At the r2SCAN+rVV10 level, BaSiP2 (C2/c) shows an RMS atomic displacement (Ba, a axis, 298 K) of 0.124 Å, a root-mean-square displacement of barium atoms along b at 298 K of 0.124 Å, an rms displacement of Ba along c at 298 K of 0.102 Å, an RMS atomic displacement (Si, a axis, 298 K) of 0.084 Å, a root-mean-square displacement of silicon atoms along b at 298 K of 0.084 Å and an rms displacement of Si along c at 298 K of 0.085 Å.
According to r²SCAN, AgBC4N4 (P-43m) (at 1.5 GPa) has an electron effective mass of 2.61 m_0.
At the the study of a defect (r2SCAN, against HSE06's band edges, with one trapped carrier's self-interaction removed) level, Na_Zn in Cs8Zn11GeS16 (No. 1) shows a defect formation enthalpy at mid-gap EF under the growth conditions most favourable to the defect of -0.18 eV.
At the PBEsol level, FeNiZn4Ag2 (No. 123) shows a density of 9.103 g cm⁻³, an average nearest-neighbor distance ⟨dNN⟩ of 2.644 Å, an a-axis lattice constant of 5.450 Å, a lattice parameter c of 3.634 Å and an average bond length from Ag to its 12 closest atoms of 2.674 Å.
At the r2SCAN+SOC level, Ba3CrN3 (No. 176) (remark: The undoped crystal's own electrons and holes change the coefficient by 10 μV/K or more up to 10²⁰ per cm³ at 300 K, up to 10²¹ at 600 K and up to 10²¹ at 900 K, and the second set's often at heavier doping and lower temperature too. Those values, of which some even have their sign reversed, hang on the overlap, and on giving electrons and holes the same relaxation time. r2SCAN can close a real gap. HSE06 gives these bands no gap) shows an intrinsic Seebeck coefficient at 300 K of -14 uV/K, an intrinsic Seebeck coefficient at 600 K of -21 uV/K and an intrinsic Seebeck coefficient at 900 K of -29 uV/K.
According to r2SCAN+U, CrB4O6N (P63mc) (temperature: 300, grain: 20) (remark: without scattering by spins) has a lattice thermal conductivity along the most conductive direction at 300 K (BTE, r2SCAN+U) of 82.64 W/m-K, a r2SCAN+U BTE mean phonon thermal conductivity at 300 K neglecting phonon-isotope scattering of 73.55 W/m-K, a κL along a at 300 K (BTE, r2SCAN+U) of 66.50 W/m-K, a lattice thermal conductivity along the b axis at 300 K (BTE, r2SCAN+U) of 66.50 W/m-K and a c-axis lattice thermal conductivity at 300 K from the Boltzmann transport equation with r2SCAN+U of 82.64 W/m-K.
According to r2SCAN+rVV10, PtS (101) (P4_2/mmc) with a Pt3Te4 (0001) (R-3m) overlayer (remark: this method failed a lab check: work of separation) has a work of interfacial separation of 0.77 J m-2.
According to r²SCAN, BaRhCd (No. 62) has a bulk modulus K of 52 GPa.
According to r²SCAN, Ba2AuGe3 (P-6m2) has a width of the photon-energy range with hyperbolic dispersion of 0.05 eV and an average imaginary part of the interband relative permittivity (800–2500 nm) of 15.
According to r²SCAN, RbNdO2 (No. 166) (absolute temperature 600 K) has a median vg (heat carriers, highest-κ direction) of 2.0 km s⁻¹ and a τ_median of heat carriers along the axis of largest κ of 2.6 ps.
At the r2SCAN+U level, Ba4FeRe2O12 (No. 12) shows a b-axis hole effective mass of 29 m_0.
At the r2SCAN on a learned potential's paths level, silver vacancy migration in Ba2Ag2NiO2Se2 (No. 139) (ion charge: 1, path: the easiest) shows a diffusion barrier of 0.14 eV.
At the r2SCAN+U shifted to the HSE06 gap level, CoIn2O4 (No. 227) shows a direct contribution to the absorption coefficient at 589 nm of 0.00 per μm and a theoretical maximum power conversion efficiency of a 0.5 μm thick solar cell from direct absorption of 1.8 %.
Measurements on unstrained Mn3N2 (I4/mmm) find an ordered moment of 3.4 μB (for Mn, 11 K, neutron powder diffraction). At the PBEsol level, η-Mn3N2 (No. 139) (+1.5% biaxial strain parallel to (001)) shows a mean density of states in a window of roughly ±0.4 eV centred on EF of 0.621 states/eV per atom, a maximum zone-centre vibrational frequency of the computational cell of 638.6 cm^-1, a maximum spin magnetic moment on a single atom of 2.565 μ_B and a strain energy of 5.690 meV per atom.
At the r²SCAN level, Mg2InGa5 (No. 55) shows an In 5s contribution to N(EF) in states per eV per In atom of 0.098, an In 5p contribution to N(EF) in states per eV per In atom of 0.26, a Ga 4s contribution to N(EF) in states per eV per Ga atom of 0.11 and a Ga 4p contribution to N(EF) in states per eV per Ga atom of 0.28.
At the r2SCAN shifted to the HSE06 gap level, InAl(BO3)2 (R-3) shows a direct absorption edge (α = 1 μm⁻¹) of 6.08 eV, a calculated absorption onset relative to the band gap of 0.08 eV, a direct absorption edge (α = 10 μm⁻¹) of 7.30 eV, a direct contribution to the absorption coefficient at 589 nm of 0.00 per μm and a theoretical maximum power conversion efficiency of a 0.5 μm thick solar cell from direct absorption of 0.0 %.
When RbBr (Fm-3m) is measured, the Debye temperature is 129 K (from elastic constants). According to PBE0, B1 RbBr has a Debye temperature θD of 136 K.
According to r²SCAN, Cr2SeS (No. 187) (remark: the magnetic order is undecided) has a largest site-resolved magnetic moment of 3.41 μ_B, a magnetic polarization J of 0.00 T and a magnitude of the spin polarisation P at the Fermi energy of 0.00 %.
At the SOGGA level, BaLaPt (No. 129) shows a bulk modulus K of 41 GPa.
Experiment gives NaYS2 (R-3m) an optical gap of 4.01 eV (at room temperature, from photoluminescence excitation spectra, on an Eu-doped single crystal). At the PBEsol level, NaYS2 (No. 166) shows a calculated VBM–CBM gap of 2.14 eV.
At the PBEsol level, Ba2SrSeO6(110) surface (No. 225) (5.9-Å-thick slab) shows a calculated VBM–CBM gap of 1.62 eV.
At the r2SCAN+rVV10 with HSE06 band edges level, Sn_As in BaGe2As2 (No. 105) shows a number of unpaired electrons per defect of charge 0 of 1 and a number of unpaired electrons per defect of charge -1 of 0.00.
According to PBEsol, SnFe3 (No. 221) has a Debye temperature derived from elastic moduli of 391.6 K.
According to r²SCAN, Ag3Au7Sn2 (No. 10) has an electronic density of states N(EF) with SO coupling of 0.35 per eV per atom.
At the r²SCAN level, BaBi2O6 (No. 162) shows a vibrational Helmholtz free energy at 50 K of 56 meV per atom, a vibrational Helmholtz free energy at 100 K of 53 meV per atom, a vibrational Helmholtz free energy at 200 K of 39 meV per atom, a vibrational Helmholtz free energy at 298 K of 17 meV per atom, a vibrational Helmholtz free energy at 600 K of -87 meV per atom and a vibrational Helmholtz free energy at 1000 K of -282 meV per atom.
At the r2SCAN+rVV10 level, Nd2Tb4O8(O2) (P21/c) shows a density of 7.54 g cm⁻³ and an E_hull (compound itself excluded from the hull) of 36 meV per atom.
At the r2SCAN+rVV10 level, AlAs (111)A (F-43m) with an Ir (111) (Fm-3m) overlayer (remark: this method failed a lab check: work of separation) shows a work of interfacial separation of 2.36 J m-2.
According to r²SCAN, Ti3Ru2OsP3 (No. 38) has an electrical resistivity at 300 K of 257.2 micro-ohm cm.
At the r²SCAN level, the (100) surface of V4MoFe (P4/mmm) (ending in V2Fe over V2Mo) shows an E_vac − EF of 3.51 eV.
According to r2SCAN+rVV10, Ge3As2P (C2/m) has a calculated VBM–CBM gap of 0.65 eV.
At the HSE06 level, Sc2TiS4 (No. 65) shows a calculated VBM–CBM gap of 0.00 eV.
At the HSE06 level, CuHg2InS4 (Pmn21) shows a HSE06 hole complexity factor of 1.0, a mh* in the lightest direction (HSE06) of 1.08 m_0, a mh* in the heaviest direction (HSE06) of 1.50 m_0, a smallest HSE06 direct gap between the top two valence bands near the band edge of 0.03 eV, an assured hole Fermi surface complexity factor (HSE06) of 1.0 and an assured HSE06 hole DOS effective mass of 1.29 m_0.